Computed values

We ran r²SCAN+rVV10 on a (100)-oriented surface of CuTe2I [P21/c] (terminated by I over Cu, from the bulk band edges) and found that its surface electron affinity is 4.94 eV. When a (0001)-oriented surface of Ba3Al3P5 [R-3c] (terminated by 3 Ba over 3 P, from the bulk band edges) is calculated with r²SCAN+rVV10, the surface electron affinity is 1.90 eV. Experiment gives GeSe (Pnma) a surface electron affinity of 4.27 eV (ionisation energy less the band gap). When the (100) surface of GeSe [Imm2] (11.3 Å film) is calculated with DFT-LDA, the surface electron affinity is 4.50 eV. When a sheet of Zr3S5Te [P31m] (1 layer) is calculated with r²SCAN+D3(BJ), the surface electron affinity is 5.10 eV.